spinel Er$_{2}$MgSe$_{4}$, native selenium interstitial ($\mathrm{Se_{i}}$) by r2SCAN+rVV10 with HSE06 band edges (remark: 4f levels left out) -> (2+/+) CTL above the VBM 0.01 eV, (2+/+) CTL below the CBM 2.18 eV, (+/0) CTL above the VBM 0.43 eV, (+/0) CTL below the CBM 1.76 eV
C15 NbCo$_{2}$ (space group Fd$\bar{3}$m), antimony on the cobalt site ($\mathrm{Sb_{Co}}$), x_Sb = 25% by r2SCAN+rVV10 -> density of states N(E) averaged over approximately E$_{F}$ ± 0.4 eV 1.189 states/eV per atom
BaLaCuO3 (space group Cmcm) by r2SCAN (remark: has imaginary modes) -> ε$_{∞}$ 4.26, RI 2.06, birefringence 0.131, sub-bandgap reflectance 0.121, electronic polarisability 14.2 Å³ per formula unit, highest polar LO phonon frequency 710 cm-1
Ti$_{7}$O$_{13}$ (space group P$\bar{1}$) by r2SCAN+U -> formation energy from the elements -3.27 eV/atom [experimental value: formation enthalpy = -6178 kJ/mol (298 K)]
Ti2ZrZn (space group P4mm) by r2SCAN -> atomic volume 17.9 A^3/atom
zinc-blende cadmium(II) oxide by r2SCAN -> average on-site harmonic force constant for cadmium 142 N/m, average on-site harmonic force constant for oxygen 153 N/m
WGeAs (space group C2/m) by LDA (remark: doubtful: it includes the strain energy of another functional's geometry) -> formation energy from the elements -0.09 eV/atom
Ca4RuAg (space group C2/c) by r2SCAN -> plasma energy ħω_p 2.56 eV, Fermi velocity v$_{F}$ (rms) 3.66 ×10⁵ m/s, ρλ 28.8 ×10⁻¹⁶ Ω m², min. plasma freq. 2.11 eV, largest principal value of ω$_{p}$ 3.10 eV, product of bulk resistivity and mean free path (ρ$_{0λ}$) along the optimal axis 20.3 ×10⁻¹⁶ Ω m²
CaMn$_{2}$O$_{4}$ (space group Pbcm) by r2SCAN+U (remark: without LO-TO splitting) -> ω$_{max}$(Γ) 717 cm-1
RbLaCdTe$_{3}$ (space group Cmcm) by r2SCAN+rVV10 -> formation energy from the elements -1.34 eV/atom
Ac$_{2}$SiI$_{2}$ (space group R$\bar{3}$m) by r2SCAN+rVV10 -> u$_{rms}$,∥c(Ac, 298 K) 0.104 Å, rms displacement of Ac perpendicular to c at 298 K 0.094 Å, u$_{rms}$,∥c(Si, 298 K) 0.104 Å, rms displacement of Si perpendicular to c at 298 K 0.096 Å, u$_{rms}$,∥c(I, 298 K) 0.116 Å, rms displacement of I perpendicular to c at 298 K 0.131 Å
Ca$_{2}$RhO$_{3}$ (space group Immm) by r2SCAN -> net spin moment 0.17 μ_B/atom
β-TaNO (space group P2$_{1}$/c), (010) biaxial strain, ε = -0.8% by SG4 -> one-third of the trace of the high-frequency dielectric tensor 8.893, long-wavelength refractive index n$_{∞}$ averaged over polarisation directions 2.982
Ag$_{2}$F$_{5}$ (space group C2/m) by r2SCAN -> electron effective mass at 5° from the a axis 0.70 m_0, electron mass 5° off the ab-plane normal 2.4 m_0, electron effective mass along b 15 m_0
La$_{2}$AuAl (space group P4/mmm) by r2SCAN -> electron occupation of the 3p subshell per aluminum atom 2.0, centroid of the occupied Al 3p PDOS (E$_{F}$ = 0) -1.37 eV
Ta2CN (space group P3m1) by HSE06 -> frequency of the lowest Γ-point optical mode (negative values denote imaginary frequencies) 91.91 cm-1
YRhO$_{3}$ (space group Pnma) by r2SCAN -> distance to the convex hull 0.0 meV/atom, cohesive energy per atom 6.06 eV/atom, D$_{calc}$ 6.99 g/cc
TiCu$_{3}$S$_{4}$ (space group P$\bar{4}$3m) by r2SCAN -> density of states N(E) averaged over approximately E$_{F}$ ± 0.4 eV 0.692 states/eV per atom
C$_{6}$H$_{6}$BrN (space group P2$_{1}$/m) by r2SCAN+D3(BJ) -> atomic volume 11.0 A^3/atom [experimental value: volume = 11.43 Å³/atom (120 K, diffraction)]
Tl$_{2}$AlF$_{5}$ (space group Cmcm), cadmium on the thallium site ($\mathrm{Cd_{Tl}}$), 1/8 substitution by PBEsol -> net magnetic moment of the simulation cell (spin only) 1 Bohr magnetons, highest spin moment of any atom 0.258 Bohr magnetons
Na$_{2}$CeCuCl$_{8}$ (space group P$\bar{1}$) by r2SCAN+rVV10 -> formation energy from the elements -1.82 eV/atom
PdGeTe$_{3}$ (space group C2/m) by r2SCAN+rVV10 -> B/G 1.80, v$_{l}$ 2.63 km/s, shear sound velocity 1.48 km/s, average acoustic velocity 1.65 km/s, T$_{D}$ 158 K, minimum lattice thermal conductivity 0.32 W m-1 K-1
half-Heusler ZrPtSn by PBEsol -> frequency of the lowest Γ-point optical mode (negative values denote imaginary frequencies) 168.4 cm-1
YTiB4 (space group #191) by PBEsol+DMFT -> largest long-lived d-shell local moment in the paramagnetic state 0.009 Bohr magnetons, max. instantaneous d moment 1.536 Bohr magnetons, mass enhancement factor 1.042
TaNb$_{3}$P$_{3}$N (space group Cm) by PET-OMAD-S (machine-learned potential) -> bulk modulus K 209 GPa
Hg5Te4S (space group R3m), holes by r2SCAN+SOC (remark: The undoped crystal's own electrons and holes change the coefficient by 10 μV/K or more up to 10¹⁹ per cm³ at 300 K, up to 10²⁰ at 600 K and up to 10²⁰ at 900 K, and the second set's often at heavier doping and lower temperature too. Those values, of which some even have their sign reversed, hang on the gap, and on giving electrons and holes the same relaxation time. r2SCAN usually makes a gap too narrow) -> Seebeck coefficient at 600 K and a carrier concentration of 1e+19 cm⁻³ 34 uV/K, Seebeck coefficient at 600 K and a carrier concentration of 1e+20 cm⁻³ 127 uV/K, Seebeck coefficient at 600 K and a carrier concentration of 1e+21 cm⁻³ 51 uV/K
Ru$_{2}$Ge$_{3}$ (space group R$\bar{3}$c) by PBEsol+DMFT -> largest long-lived d-shell local moment in the paramagnetic state 0.018 Bohr magnetons, max. instantaneous d moment 1.418 Bohr magnetons
cotunnite-type CaH2 (space group Pnma), Li on Ca's site, in the growth that favours it most by r2SCAN with HSE06 band edges -> defect formation energy of the +1 charge state for E$_{F}$ at the valence band edge 0.63 eV, defect formation energy of the -1 charge state for E$_{F}$ at the valence band edge 3.83 eV
FrBrF2 (space group R-3m) by r2SCAN -> electron effective mass 1.20 m_0
YCrS$_{3}$ (space group Pnma) by HSE06 -> calculated E$_{gap}$ 1.34 eV
Ti$_{5}$Mo$_{3}$ (space group P4/mmm) by PET-MAD-S 1.6 (machine-learned potential) -> bulk modulus K 136 GPa
Ge$_{5}$Se$_{6}$ (space group C2/m) by r2SCAN -> atomic volume 22.8 A^3/atom